DFT results

[r2SCAN + SOC] MoNi5Pt6 [Immm]: spin magnetization = 0.15 T
[r2SCAN + SOC] Co6ZnAs4 [P-6m2]: spin magnetization = 0.23 T
[r2SCAN + SOC] Ba2V3F12 [P-1]: spin magnetization = 0.35 T
[r2SCAN + SOC] HfCo4In [F-43m]: spin magnetization = 0.89 T
[r2SCAN + SOC] ZrFe4Zn [F-43m]: spin magnetization = 1.17 T
[r2SCAN + SOC] Ni5S4 [I-42m]: spin magnetization = 0.11 T
[r2SCAN + SOC] V5CrFe2 [I4/mmm]: spin magnetization = 0.15 T
[r2SCAN + SOC] LiSrCrF6 [P312]: spin magnetization = 0.29 T
[r2SCAN + SOC] MnNi4Ga3 [R-3m]: spin magnetization = 0.57 T
[r2SCAN + SOC] Mg2NiCr3S8 [R-3m]: spin magnetization = 0.36 T
[r2SCAN + SOC] Mg2Co5B4 [Fmmm]: spin magnetization = 0.09 T
[r2SCAN + SOC] C18H12F4MnN2O6 [P-1]: spin magnetization = 0.14 T
[r2SCAN + SOC] Pd5Pt4Ag [P4/mmm]: spin magnetization = 0.19 T
[r2SCAN + SOC] VHBr4 [C2/c]: spin magnetization = 0.14 T
[r2SCAN + SOC] Cr2Ni9Ge [P4/mmm]: spin magnetization = 0.48 T
[r2SCAN + SOC] Ru2VGe [Fm-3m]: spin magnetization = 0.22 T
[r2SCAN + SOC] Pd3Pt [I4/mmm]: spin magnetization = 0.33 T
[r2SCAN + SOC] V2RhPt5 [Pbam]: spin magnetization = 0.20 T
[r2SCAN + SOC] CrIrF6 [R-3]: spin magnetization = 0.37 T
[r2SCAN + SOC] Zr6Mn2Au [Immm]: spin magnetization = 0.13 T
[r2SCAN + SOC] Mn2Co4GaGe [R-3m]: spin magnetization = 1.18 T
[r2SCAN + SOC] Ni5Pt6Ga [Immm]: spin magnetization = 0.44 T
[r2SCAN + SOC] ZrNi4Sn [F-43m]: spin magnetization = 0.10 T
[r2SCAN + SOC] MnNiSi [P-62m]: spin magnetization = 1.05 T [measured: MnNiSi (Pnma): net moment 0.873 μB/atom]